CH6F6N3Sb (No. 166) was studied in HSE06+D3, where its density equals 2.800 g/cm³, its mean distance to the nearest neighbour equals 1.391 Å, its lattice constant a equals 8.587 Å, its lattice constant c equals 16.49 Å and its mean distance from the Sb site to its 6 nearest neighbours equals 1.896 Å. Within r²SCAN, the (110) surface of Sc4Te4Se (C2/m) (3.8 Å film) is found to have a mean distance to the nearest neighbour of 2.733 Å, a distance between the film's outermost nuclei of 3.774 Å and a shortest distance between two atoms of 2.611 Å. NiPSe4 (No. 12) was studied in r2SCAN+rVV10, where its elastic constant (C11) equals 41.5 GPa, its elastic constant (C12) equals 16.1 GPa, its elastic constant (C13) equals 37.3 GPa, its elastic constant (C22) equals 143 GPa, its elastic constant (C23) equals 41.7 GPa and its elastic constant (C33) equals 111 GPa. Within r²SCAN, ZnTaHf2 (No. 123) is found to have a field gradient Vzz (Hf) of 3.32 ×10²¹ V/m², a field gradient's asymmetry (Hf) of 0.00, a quadrupole coupling size (Hf) of 271 MHz, a highest NQR line (Hf) of 58.0 MHz, a field gradient Vzz (Ta) of 19.7 ×10²¹ V/m² and a field gradient's asymmetry (Ta) of 0.00. Ir5Ta3 (No. 65) was studied in r²SCAN, where its states at Fermi level with spin-orbit coupling equals 0.64 per eV per atom and its cohesive energy with spin-orbit coupling equals 7.47 eV/atom. Within r2SCAN with spin–orbit coupling, p-type conduction in yavapaiite-type SrGeP2O8 (No. 12) is found to have a Seebeck coefficient at 300 K (doping 1e+18 per cm³) of 670 μV/K, a Seebeck coefficient at 300 K (doping 1e+19 per cm³) of 473 μV/K, a Seebeck coefficient at 300 K (doping 1e+20 per cm³) of 279 μV/K and a Seebeck coefficient at 300 K (doping 1e+21 per cm³) of 105 μV/K. Within HSE06, AlGa3O6 (No. 141) is found to have a calculated band gap of 3.94 eV. Experiment gives Al0.5Ga1.5O3 (alloy, monoclinic beta, C2/m) a band gap of 5.15 eV (film, XPS energy loss onset). amorphous Te-Si-S (30 at.% Si and 20 at.% S, balance Te) was studied in r2SCAN+rVV10 (remark: a learned potential made the glass; this method failed its lab check; its conductivities tend to be low), where its Allen-Feldman thermal conductivity at 300 K equals 0.116 W/(m K) and its thermal diffusivity at 300 K equals 0.106 mm²/s. Cd4SSeTe2 (No. 121) was studied in r²SCAN, where its calculated smallest direct gap equals 0.942 eV. Al2Zn2S5 (No. 4) (temperature: 300, bands: hse06, carriers: electrons, doping: 19) was studied in perturbation theory (r2SCAN), where its electronic permittivity, as AMSET was given it equals 4.8. The (010) surface of V5Co (Cmmm) (18.3 Å film) was studied in HISS, where its work function equals 5.11 eV. Within r²SCAN, InCu3La2 (No. 69) is found to have a colour CIELAB (L*) of 79, a colour CIELAB (a*) of 4, a colour CIELAB (b*) of 12 and a colour CIELAB (C*) of 12. Zn2MgY6 (No. 71) was studied in r²SCAN, where its states at the Fermi level equals 0.87 per eV per atom. Within r²SCAN, SnScF7 (No. 4) is found to have an electron mass (along b) of 1.0 m_e, an electron mass (at 15° from c) of 1.1 m_e and an electron mass (at 15° from the normal to the bc plane) of 1.6 m_e. Within rVV10, TaSe2H (R3m) is found to have an elastic constant C13 of 13.00 GPa, an elastic constant C33 of 49.82 GPa, an elastic constant C44 of 11.12 GPa and a Poisson's ratio (Hill average) of 0.260. PuNaFr2I6 (No. 225) was studied in r2SCAN+U, where its other spins edge below the valence band top equals 0.25 eV and its other spins edge above the conduction band bottom equals 1.76 eV.